At the DFT-HSE06 level, HgI$_{2}$Pu (R3m, #160) shows a theoretical band gap of 0.00 eV.
At the optB88-vdW level, Mg3TaN3 (Cmcm) (-2% biaxial strain in the (100) plane) shows a theoretical band gap of 0.00 eV.
At the DFT-HSE06 level, CeLaRb$_{2}$S$_{4}$ (P2/m, #10) shows a theoretical band gap of 3.02 eV.
According to HSEsol, AlTiW$_{2}$ (Imm2, #44) has a theoretical band gap of 0.00 eV.
According to DFT-HSE06, CaSr$_{4}$Zn (P4/mmm, #123) (biaxially strained by -3.6% in the (001) plane) has a theoretical band gap of 0.00 eV.
At the DFT-HSE06 level, a film, in (10$\bar{1}$0) orientation, of Cu$_{2}$MgSc (thickness ≈ 11 Å, indices referred to the ordered cell, Au substituted for the outermost Cu) shows a theoretical band gap of 0.00 eV.
According to DD-PBE0, wurtz-kesterite Ag$_{2}$S$_{4}$SiZn has a theoretical band gap of 3.05 eV. In experiments on Ag2S4SiZn (Pc), the optical gap is 3.28 eV.
According to RS-DDH+SOC, In$_{4}$P$_{4}$PbSe (R3m, #160) has a theoretical band gap of 0.77 eV.
At the HISS+SOC level, ordered PbSe$_{0.5}$Te$_{0.5}$ (R$\bar{3}$m, #166) (biaxially strained by -3% in the (0001) plane) shows a theoretical band gap of 0.00 eV. In the lab, unstrained PbSe0.5Te0.5 (alloy, Fm-3m) shows a band gap of 0.3 eV (300 K, optical gap).
At the DFT-r2SCAN level, AgCr$_{4}$GaSe$_{8}$ (F$\bar{4}$3m, #216) shows a theoretical band gap of 0.12 eV.
At the AM05 level, AlNiSc$_{2}$ (P4/mmm, #123) (lattice parameters set to Sc$_{2}$NiIn values) shows a theoretical band gap of 0.00 eV.
At the DFT-HSE06 level, CO2 (I-42d) shows a theoretical band gap of 10.06 eV.
According to DFT-HSE06, ordered EuI$_{1.5}$Br$_{0.5}$ (P3m1, #156) has a theoretical band gap of 2.95 eV.
At the DFT-HSE06 level, Sr$_{3}$As$_{2}$ (tristrontium diarsenide) (P$\bar{3}$m1, #164) (remark: doubtful: it relaxed to a cell whose proportions differ from the given one's by over 8%) shows a theoretical band gap of 1.70 eV.
According to DFT-HSE06, Ge$_{2}$PtSSe$_{5}$ (Cm, #8) has a theoretical band gap of 0.95 eV.
According to HSE06+D3, OsHBr2Cl4 (C2/m) (-2% biaxial strain in the (100) plane) has a theoretical band gap of 1.83 eV.